Compound  Symmetry  Case  Method  Remark  Result  experiment
A15 Ta3Au  -  -  r2SCAN-L  -  DOS within ~0.2 eV of E_F 1.457 states/eV per atom  -
rhombohedral Ta5Nb2  No. 166  -  LDA  -  DOS within ~0.2 eV of E_F 1.341 states/eV per atom  -
triclinic KCdGeAs2  No. 2  -  r2SCAN+rVV10  -  energy above the hull (EAH) 0.0 meV atom⁻¹; cohesive energy E_c 2.88 eV/atom; mass density 4.79 g/cm3  -
hexagonal RbSc(SeO3)2  No. 186  CB electrons  r2SCAN with spin–orbit coupling  -  thermopower S with 1e+18 carriers/cm³ at 300 K -716 uV/K; thermopower S with 1e+19 carriers/cm³ at 300 K -518 uV/K; thermopower S with 1e+20 carriers/cm³ at 300 K -325 uV/K; thermopower S with 1e+21 carriers/cm³ at 300 K -154 uV/K  -
TlHoS2  R-3m  -  r2SCAN+rVV10 and r2SCAN  -  electron Fröhlich coupling constant 2.45; electron polaron binding energy E_p 72 meV; polaronic electron mass 1.8 mₑ; hole Fröhlich coupling constant 1.42; binding energy of the hole polaron 41 meV; h⁺ polaron eff. mass 0.46 mₑ  -
tetragonal Mg3CdTe4  No. 115  tellurium vacancy (VTe), site 2g at 0 0.5 0.63, in the growth that favours it most  r2SCAN+rVV10 with HSE06 band edges  -  defect formation enthalpy with the Fermi energy at midgap 2.02 eV  -
tetragonal LiZn2InTe4  No. 121  -  r2SCAN+rVV10  -  effective mass of holes in the a–b plane 0.59 mₑ; hole eff. mass (c direction) 0.61 mₑ  -
Ag2HgSnTe3S  Cm  -  r2SCAN  -  bandgap (r2SCAN, SOC not included) 0.23 eV  -
CuMgIn2Te4  I-42m  -  r2SCAN+rVV10  -  electric field gradient V_zz at Cu -0.04 ×10²¹ V/m²; electric field gradient V_zz at Mg 0.70 ×10²¹ V/m²; asymmetry parameter of the electric field gradient at Mg 0.00; size of the Mg NMR quadrupolar coupling C_Q 3.35 MHz; highest-frequency Mg NQR line 1.00 MHz; electric field gradient V_zz at In -1.46 ×10²¹ V/m²  -
Ir3Ga2Al  P4/mmm  -  r2SCAN  -  mean imaginary dielectric constant ε₂ due to interband transitions at wavelengths of 800 to 2500 nm 26  -
hexagonal Hf3Co2Ga4  No. 174  -  r2SCAN  -  elastic shear modulus 77.2 GPa; elastic modulus 198 GPa; Poisson coefficient 0.28; mass density 11 g/cm3; modulus of hydrostatic compression 149 GPa; universal elastic anisotropy (A_U) 0.67  -
KS2F9  P-1  -  r2SCAN+rVV10  -  energy above the hull (EAH) 41 meV atom⁻¹; cohesive energy E_c 3.24 eV/atom; mass density 2.69 g/cm3  -
monoclinic Ge3Si5C6  No. 8  neutral silicon vacancy (VSi) (site 4 of 5), 42-atom cell, from the pure elements  HSE06  doubtful: it includes the strain energy of another functional's geometry  formation energy 0.50 eV  -
Zr2NbIr2  Immm  -  PBEsol+DMFT  -  calculated band gap 0.00 eV  -
rhombohedral Mo2CrMn3  No. 166  -  MS-PBEl  doubtful: the reference from which the result counts may be unsound  enthalpy of formation 0.11 eV/atom  -
trigonal CsRbTeSe  No. 156  -  r2SCAN+rVV10  -  u_rms,∥c(Se, 298 K) 0.163 Å; root mean square atomic displacement (Se, ⊥ c, 298 K) 0.179 Å  -
orthorhombic Sc2Pt4GaSi  No. 38  -  r2SCAN  -  minimum platinum–silicon bond distance d_min 2.47 Å; minimum platinum–gallium bond distance d_min 2.53 Å; minimum scandium–gallium bond distance d_min 2.85 Å; minimum scandium–silicon bond distance d_min 2.85 Å  -
tetragonal Sn(110)/cubic SrS(100), coincidence cell 2  -  -  r2SCAN+rVV10  -  shortest distance across the interface 2.89 Å; interface dipole Δ 1.25 eV  -
monoclinic Hf3O3N2  No. 8  nitrogen interstitial (N_{i})  HSE06  -  charge-state transition level (5+/3+) referenced to the VBM 0.91 eV; charge-state transition level (5+/3+) under the CBM 3.63 eV; charge-state transition level (3+/1+) referenced to the VBM 1.26 eV; charge-state transition level (3+/1+) under the CBM 3.29 eV; charge-state transition level (1+/0) referenced to the VBM 1.61 eV; charge-state transition level (1+/0) under the CBM 2.93 eV  -
monoclinic Sb3O2F5  No. 13  -  HSE06+D3  -  average volume per atom 16.6 Å^3/atom  volume 16.76 Å³/atom (diffraction)
Rb3PtH5  P4/mbm  -  r2SCAN with spin–orbit coupling  -  magnitude of the valence-band spin splitting 0.00 meV; α (VB spin splitting) 0.00 eV Å; conduction-band spin splitting 0.00 meV; linear spin-splitting coefficient of the conduction band 0.00 eV Å  -
monoclinic Ca2LaRuO6  No. 7  (010) facet, O termination above O and CaO  r2SCAN  -  magnetic moment within the atomic spheres of the uppermost Ru atoms 1.39 μ_B  -
delafossite copper indium oxide  -  -  HSE06 with spin–orbit coupling  -  Seebeck coefficient S (undoped, DOS scattering, 900 K) -911 uV/K  -
NaNbO2  P63/mmc  at 600 K  r2SCAN  -  κ_L,a 18 W/m·K; lattice contribution to the b-axis thermal conductivity 18 W/m·K; lattice thermal conductivity along [001] 3.9 W/m·K  -